Calculated properties

crystal  space group  system  theory  result  observed
Cs3RbSn4Bi4 intermetallic  Cm, no. 8  -  DFT-r2SCAN  mean distance from Bi to its 3 nearest neighbours 3.020 Å  -
BaRhPdBi2 intermetallic  P21/m, no. 11  -  r2SCAN+rVV10  field gradient Vzz (Ba) 2.12 ×10²¹ V/m²; field gradient's asymmetry (Ba) 0.43; quadrupole coupling size (Ba) 12.1 MHz; highest NQR line (Ba) 6.23 MHz; field gradient Vzz (Rh) 1.30 ×10²¹ V/m²; field gradient's asymmetry (Rh) 0.90  -
lutetium manganese boride LuMn3B2  P6/mmm, no. 191  -  DFT-r2SCAN  largest atomic moment 2.29 μB; magnetisation 1.08 T; size of the spin polarisation at Fermi level 37 %; lead of parallel spins over the best other order 47 meV per magnetic atom  -
wurtzite GaP  P63mc  -  DFT-r2SCAN  lattice thermal conductivity along a at 300 K by the Boltzmann equation in r2SCAN 111.47 W/(m K); lattice thermal conductivity along b at 300 K by the Boltzmann equation in r2SCAN 111.47 W/(m K); lattice thermal conductivity along c at 300 K by the Boltzmann equation in r2SCAN 104.05 W/(m K); free path beyond which half of the heat is carried at 300 K by the Boltzmann equation in r2SCAN 1086.7 nm; mean lattice thermal conductivity with one isotope of each element at 300 K by the Boltzmann equation in r2SCAN 120.08 W/(m K); share of the heat-carrying phonons' scattering that is by four-phonon collisions at 300 K by the Boltzmann equation in r2SCAN 18.7 %  GaP (F-43m): thermal conductivity = 0.77 W/(cm K) (300 K, n-type), thermal conductivity = 77 W/(m K) (300 K, handbook value)
Au9Sn intermetallic  C2/m, no. 12  -  DFT-r2SCAN  permittivity at 633 nm (ε1) -15; permittivity at 633 nm (ε2) 8.1  -
Pd5CuAu2 intermetallic  I4/mmm, no. 139  -  DFT-r2SCAN  shear modulus 52.0 GPa; Young's modulus 142 GPa; Poisson ratio 0.37; density 13.5 g/cm³; hydrostatic bulk modulus 176 GPa; universal anisotropy index 1.1  -
CsCaMnCl6  C2  -  r2SCAN+U+rVV10  quadrupole coupling size (Ca) 1.83 MHz; highest NQR line (Ca) 0.372 MHz; field gradient Vzz (Mn) -3.63 ×10²¹ V/m²; field gradient's asymmetry (Mn) 0.12; quadrupole coupling size (Mn) 29.0 MHz; highest NQR line (Mn) 8.67 MHz  -
Na4SiO4  P-1  -  DFT-r2SCAN  electronic permittivity 2.39; ionic permittivity 3.83; refractive index 1.55; birefringence 0.008; reflectance below the gap 0.046; electronic polarisability 8.58 Å³ per formula unit  refractive index = 1.53 (at 589 nm)
AlAuCuMg3Y3  P-6, no. 174  -  DFT-r2SCAN  bulk modulus 66 GPa  -
Sr3Ni2In3  C2/m  -  DFT-r2SCAN  states at the Fermi level per eV per atom of its element (Sr 4d) 0.29; states at the Fermi level per eV per atom of its element (Ni 3d) 0.47; states at the Fermi level per eV per atom of its element (In 5s) 0.042; states at the Fermi level per eV per atom of its element (In 5p) 0.52  -
CaFe2Al intermetallic  Pmma, no. 51  -  DFT-r2SCAN  states at the Fermi level 0.59 per eV per atom  -
Mg4Ag2In intermetallic  R-3m, no. 166  -  DFT-r2SCAN  nearest neighbours (Mg–Ag) 2.76 Å; nearest neighbours (Mg–In) 3.00 Å  -
Mn3Pd5 intermetallic  Cmmm, no. 65  -  DFT-r2SCAN  states at the Fermi level per eV per atom of its element (Mn 3d) 0.15; states at the Fermi level per eV per atom of its element (Pd 4d) 0.17  -
Sc3NiCu2 intermetallic  Cmmm, no. 65  -  DFT-r2SCAN  interband ε2 (3 eV) 8.4; interband ε2 (5 eV) 7.3  -
Mg2Rh4Ga3  C2/m  -  DFT-r2SCAN  nearest neighbours (Rh–Ga) 2.47 Å; nearest neighbours (Mg–Rh) 2.63 Å  -
Ru2Pt  P63/mmc  -  WC  density of states within about 0.2 eV of the Fermi level 1.162 states/eV per atom  -
AlMoB MAB phase  -  -  DFT-r2SCAN  field gradient Vzz (Mo) 2.64 ×10²¹ V/m²; field gradient's asymmetry (Mo) 0.47; quadrupole coupling size (Mo) 1.40 MHz; highest NQR line (Mo) 0.405 MHz; field gradient Vzz (Al) -1.21 ×10²¹ V/m²; field gradient's asymmetry (Al) 0.54  -
skutterudite iridium triarsenide  -  (100) surface plane, outermost layer a half layer of As, subsurface As and Ir, from the bulk band edges  DFT-HSE06  surface ionization energy 4.75 eV  -
ordered Ta0.25Nb0.75Mn2  P1, no. 1  -  DFT-r2SCAN  plasma frequency 1.85 eV; rms Fermi velocity 1.59 ×10⁵ m/s; resistivity times mean free path 25.3 ×10⁻¹⁶ Ω m²; lowest plasma frequency 1.62 eV; highest plasma frequency 2.22 eV; resistivity times mean free path along best axis 19.5 ×10⁻¹⁶ Ω m²  -
calcium neptunium zirconium oxide CaNpZrO6  P-31c, no. 163  -  DFT-r2SCAN  site moments (Np) 1.01 μB; site moments (O) -0.04 μB  -
LiBeN  P21/c  Co on Li's site, in the growth that favours it most  r2SCAN with HSE06 band edges  formation energy with Fermi level in mid gap 1.74 eV  -
scandium indium oxide Sc2In4O9  P-3c1, no. 165  point defect H_i  DFT-HSE06  transition level above valence band (+1/0) 3.99 eV; transition level below conduction band (+1/0) 0.02 eV  -
GdScCCl2  P3m1  -  DFT-HSE06  computed band gap 1.36 eV  -
thorium protactinium oxide ThPaO4  R-3m, no. 166  -  DFT-HSE06  sizes of the largest moments within atomic spheres (Pa) 0.80 μB  -